{"compound": "Fr₃Au₄", "space_group": "Cmcm", "method": "r2SCAN", "N_5d(EF) of Au in states/(eV·Au atom)": 0.033}
{"compound": "Fe(SeO₄)F", "space_group": "C2/c", "method": "r2SCAN+U", "mean Fe spin magnetic moment including the spin polarization it induces [μB]": 5}
{"compound": "Ba₂BiInS₅", "space_group": "Cmc2₁", "system": "neutral V_In, In-rich limit", "method": "r2SCAN+rVV10", "formation energy before geometry optimization [eV]": 5.90, "total magnetic moment change ΔM [μB]": 1}
{"compound": "CuAuInAlSe4", "space_group": "I-4", "method": "HSE06+D3", "formation energy from the elements [eV atom⁻¹]": -0.54}
{"compound": "perovskite BaZrS₃", "method": "Boltzmann equation in r2SCAN+rVV10", "off-diagonal fraction κOD/κL at 300 K (BTE, r2SCAN) [%]": 21.99, "ratio of maximum to minimum directional lattice thermal conductivity at 300 K from the Boltzmann transport equation with the r2SCAN functional": 1.15, "lattice thermal conductivity along the least conductive direction at 300 K (BTE, r2SCAN) [W/m·K]": 1.84, "r2SCAN BTE mode-averaged phonon linewidth normalized by frequency at 300 K [%]": 4.42, "orientation-averaged phonon thermal conductivity at 300 K from r²SCAN Boltzmann transport calculations [W/m·K]": 1.97, "expt.": "thermal conductivity 1.55 W/(m K) (295 K, time-domain thermoreflectance)"}
{"compound": "Ti₃Co₅", "space_group": "Cmmm", "system": "under uniaxial strain of +0.5% in the [001] direction", "method": "PBEsol", "a-axis lattice constant [Å]": 6.398, "b-axis lattice constant [Å]": 7.619, "lattice parameter c [Å]": 3.880, "theoretical density [g/cm3]": 7.696, "mean nearest-neighbour (NN) spacing [Å]": 2.432, "d_min(Co–first shell) [Å]": 2.387}
{"compound": "PtZrSe₃Te", "space_group": "P3m1", "method": "rVV10", "softest optical mode frequency at q = 0 (negative if unstable) [cm^-1]": 27.73}
{"compound": "Sr2RuCdO6", "space_group": "C2/m", "method": "HSE06", "remark": "doubtful", "theoretical band gap Eg [eV]": 0.68}
{"compound": "Hg₂As₃Br", "space_group": "C2/c", "method": "HSE06+SOC", "thermopower S (undoped, T = 900 K) [μV K⁻¹]": -332}
{"compound": "Ca5(BO3)3F", "space_group": "Cm", "system": "O vacancy, site 4b at 0.43 0.23 0.24, in the growth that favours it most", "method": "r2SCAN with HSE06 band edges", "remark": "further charges may be stable", "defect formation energy of the +2 charge state for EF at the valence band edge [eV]": -4.68, "defect formation energy of the +1 charge state for EF at the valence band edge [eV]": -1.74, "defect formation energy of the 0 charge state for EF at the valence band edge [eV]": 1.72}
{"compound": "Hf₅Sn₃O", "space_group": "P6₃/mcm", "method": "r2SCAN", "zz component of the Sn electric-field-gradient tensor in its principal axis system [×10²¹ V/m²]": 12.6, "asymmetry parameter η of the Sn EFG tensor": 0.99, "zz component of the O electric-field-gradient tensor in its principal axis system [×10²¹ V/m²]": -0.29, "asymmetry parameter η of the O EFG tensor": 0.00, "size of the O NMR quadrupolar coupling CQ [MHz]": 0.178, "highest pure quadrupole resonance frequency of oxygen [MHz]": 0.053}
{"compound": "InAsS₄", "space_group": "I-4", "method": "PET-OMAD-S+D3(BJ) (machine-learned potential)", "remark": "doubtful: it relaxed to a cell whose proportions differ from the given one's by over 8%", "single-crystal elastic constant C44 [GPa]": 24.77, "Poisson's ratio νH in the Hill approximation": 0.253, "aggregate compressional wave velocity VP [km s⁻¹]": 3.452, "transverse acoustic velocity vT in polycrystalline form [km s⁻¹]": 1.985, "Debye temperature from elastic wave velocities [K]": 230.4}
{"compound": "Y₃Ru₂In", "space_group": "P4/mmm", "method": "r2SCAN", "N(E) within ~0.2 eV of EF [states/eV per atom]": 0.505}
{"compound": "ZrSnO₄", "space_group": "C2/c", "method": "r2SCAN", "E(VB) − E(VB−1) [eV]": 0.07}
{"compound": "K₃Pa₂PuSe₆", "space_group": "C2/m", "method": "r2SCAN+rVV10", "Pu 5f orbital occupancy per atom": 5.6, "barycentre of the filled part of the Pu 5f band referenced to the valence band edge Ev [eV]": -0.71, "Se 4p orbital occupancy per atom": 4.6, "barycentre of the filled part of the Se 4p band referenced to the valence band edge Ev [eV]": -3.66}
{"compound": "LiBa₂Ag₄Al₅", "space_group": "Amm2", "method": "r2SCAN", "D(EF) [per eV per atom]": 0.39}
{"compound": "Cs₂CdCrCl₆", "space_group": "I4/mmm", "method": "r2SCAN+U+rVV10", "effective DOS Nv (T = 300 K) [per cm³]": 2.5e+19, "splitting between the top valence band and the next same-spin band [eV]": 1.18, "energy distance to the opposite-spin VBM [eV]": 2.24}
{"compound": "CrMnSi₂", "space_group": "P2₁", "method": "r2SCAN+DMFT at 600 K with a fixed double counting", "relative change in resistivity for a tenfold reduction in the assumed scattering rate [%]": 31, "κe(600 K) from paramagnetic DMFT [W/m·K]": 10.2}
{"compound": "Zr₂InN", "space_group": "R3m", "method": "PBEsol", "remark": "without LO-TO splitting", "ω_max(Γ) [cm^-1]": 522}
{"compound": "YCuTe₂", "space_group": "C2/m", "method": "HSE06", "bulk elastic modulus [GPa]": 40}
{"compound": "Gd6TeO12", "space_group": "R-3", "method": "r2SCAN", "atomic volume [A^3/atom]": 14.2}
{"compound": "CaCu₂Zn₁₀", "space_group": "Fmmm", "method": "r2SCAN", "absorptive part of the interband relative permittivity at 3 eV": 12, "absorptive part of the interband relative permittivity at 5 eV": 4.6}
{"compound": "BaRhIrCu", "space_group": "R3m", "method": "r2SCAN", "mean atoms-in-molecules (AIM) charge on Ba [e]": 1.30, "mean atoms-in-molecules (AIM) charge on Rh [e]": -0.47, "mean atoms-in-molecules (AIM) charge on Ir [e]": -0.76, "mean atoms-in-molecules (AIM) charge on Cu [e]": -0.08}
{"compound": "thortveitite-type In₂Si₂O₇", "system": "under uniaxial strain of -1.6% in the [001] direction", "method": "PBEsol", "theoretical band gap Eg [eV]": 2.84}
{"compound": "Ti₅MnRu₄", "space_group": "P4/mmm", "method": "r2SCAN", "average local spin moment of manganese inside atom-centered spheres [μB]": 1.45}
{"compound": "Ba₅P₂OS", "space_group": "Cmc2₁", "method": "r2SCAN and r2SCAN+rVV10", "high-frequency relative permittivity": 6.64, "ionic dielectric constant": 16.4, "real part of the refractive index": 2.58, "birefringence Δn": 0.080, "sub-bandgap reflectance": 0.194, "electronic polarizability volume [Å³ per formula unit]": 43.8}
{"compound": "Ba₂BiInO₆", "space_group": "Fm-3m", "system": "holes in the valence band", "method": "r2SCAN+SOC", "remark": "The undoped crystal's own electrons and holes change the coefficient by 10 μV/K or more up to 10¹⁹ per cm³ at 300 K, up to 10²⁰ at 600 K and up to 10²¹ at 900 K, and the second set's often at heavier doping and lower temperature too. Those values, of which some even have their sign reversed, hang on the gap, and on giving electrons and holes the same relaxation time. r2SCAN usually makes a gap too narrow. HSE06 gives these bands a gap of 0.89 eV", "maximum PF/τ at 300 K [×10¹⁰ W/(m K² s)]": 35, "maximum PF/τ at 600 K [×10¹⁰ W/(m K² s)]": 65, "maximum PF/τ at 900 K [×10¹⁰ W/(m K² s)]": 68}
{"compound": "(130) Sr₂MgBiSb surface", "space_group": "Cmc2₁", "system": "Sr-terminated, with Mg beneath", "method": "r2SCAN+rVV10", "direction-averaged surface stress (tensile positive) [N/m]": 0.3}
{"compound": "hexagonal SrAl₂O₄", "space_group": "P6₃", "system": "Si_Al, Wyckoff position 6c at (0.02, 0.34, 0.7)", "method": "DD-RSH-CAM", "(1+/1-) charge transition level above the VBM [eV]": 7.59, "(1+/1-) charge transition level below the CBM [eV]": 0.60}
{"compound": "LaGdPd₂P₂O₂", "space_group": "P4mm", "method": "HSE06", "theoretical band gap Eg [eV]": 0.00}
{"compound": "BaSrAuSb", "space_group": "F-43m", "method": "r2SCAN+rVV10", "Pugh's ductility index (B/G)": 1.92, "longitudinal speed of sound [km s⁻¹]": 3.10, "vt [km s⁻¹]": 1.72, "average sound velocity [km s⁻¹]": 1.91, "Debye temperature (ΘD) [K]": 179, "minimum lattice thermal conductivity κ_min [W/m·K]": 0.36}
{"compound": "C16H15BrN2O2", "space_group": "Cc", "method": "HSE06", "theoretical smallest direct band-gap energy Eg,dir [eV]": 2.13, "theoretical SOC-corrected band gap [eV]": 2.13}